{"formula": "orthorhombic AlAs2B2P", "sg": "Imm2", "case": "uniaxial strain ∥ [010]: +1%", "xc": "HSE06 hybrid DFT", "calculated band gap [eV]": 1.41}
{"formula": "Ra3Ti2SnO9", "sg": "P-3m1", "xc": "G0W0 with spin-orbit coupling", "calculated band gap [eV]": 4.01}
{"formula": "D024 Pt3Ti", "sg": "P6_3/mmc", "case": "+1.12% [0001]/[11-20] shear strain", "xc": "vdW-DF2", "calculated band gap [eV]": 0.00}
{"formula": "tetragonal AsCuNa2S4", "sg": "I-42m", "xc": "DFT-LDA", "calculated band gap [eV]": 0.48}
{"formula": "trigonal Cl2S4Sc5", "sg": "P-3m1", "xc": "r2SCAN meta-GGA", "calculated band gap [eV]": 0.00}
{"formula": "monoclinic PtSe5Y2", "sg": "P2_1/m", "xc": "r2SCAN+rVV10", "calculated band gap [eV]": 0.40}
{"formula": "trigonal CuMn2O6", "sg": "P-31m", "xc": "HSE06 hybrid DFT", "calculated band gap [eV]": 1.22}
{"formula": "stannite CuInS4Zn2", "sg": "I-42m", "xc": "HSE06 hybrid DFT", "calculated band gap [eV]": 2.06}
{"formula": "rhombohedral AgCl8Rb6", "sg": "R-3", "xc": "r2SCAN+rVV10", "calculated band gap [eV]": 0.00}
{"formula": "ZrTa2N", "sg": "P4/nmm", "xc": "r2SCAN meta-GGA", "calculated band gap [eV]": 0.00}
{"formula": "hexagonal AlPdTi", "sg": "P6_3/mmc", "xc": "HSE06 hybrid DFT", "calculated band gap [eV]": 0.00}
{"formula": "orthorhombic HfNZr2", "sg": "Immm", "case": "+1.5% biaxial (001) strain at constant perpendicular cell length", "xc": "TM", "calculated band gap [eV]": 0.00}
{"formula": "hexagonal PtSn", "case": "+1.2% [11-20]/[1-100] shear strain", "xc": "DFT (PBEsol)", "calculated band gap [eV]": 0.00, "lab value": "unstrained PtSn (B8_1, P63/mmc): band gap 0 eV (a metal, no gap)"}
{"formula": "Cu4La3Pt2", "case": "(001)-oriented film, thickness ≈ 8 Å, indexed as {10-11} in the underlying hexagonal cell, Ag substituted for the outermost Cu", "xc": "r2SCAN meta-GGA", "calculated band gap [eV]": 0.00}
{"formula": "calcite-type CCdO3", "xc": "B3LYP", "calculated band gap [eV]": 4.76}
{"formula": "cubic AsRhSe", "sg": "P2_13", "xc": "evGW0@PBEsol", "calculated band gap [eV]": 1.55}
{"formula": "BaMg2O3", "sg": "Immm", "case": "+1.6% biaxial strain in the (100) plane, other dimensions held", "xc": "HSE06 hybrid DFT", "calculated band gap [eV]": 4.72}
{"formula": "SnS2", "sg": "I4/mcm", "xc": "r2SCAN+SOC", "calculated band gap [eV]": 0.00, "lab value": "SnS2 (hexagonal, P-3m1): band gap 2.3 eV"}
{"formula": "PbSe", "sg": "P63/mmc", "xc": "HSE06 hybrid DFT", "calculated band gap [eV]": 1.62, "lab value": "PbSe (Fm-3m): band gap 0.26 eV (295 K, optical absorption edge)"}
{"formula": "cubic ordered LiCl0.75Br0.25", "sg": "Pm-3m", "case": "+2.4% biaxial (001) strain at constant perpendicular cell length", "xc": "HSE06 hybrid DFT", "calculated band gap [eV]": 7.01}
{"formula": "tetragonal K4NiO4", "sg": "P4_2/nmc", "xc": "HSE06 hybrid DFT", "calculated band gap [eV]": 1.91}
{"formula": "rhombohedral O12Sb6Te", "sg": "R-3", "xc": "DD-RSH-CAM", "calculated band gap [eV]": 4.85}
{"formula": "C6H16Cu2N2O12", "sg": "P-1", "xc": "HSE06 hybrid DFT", "calculated band gap [eV]": 4.40}
{"formula": "rhombohedral In2O6SiZn", "sg": "R3", "xc": "HISS", "calculated band gap [eV]": 4.73}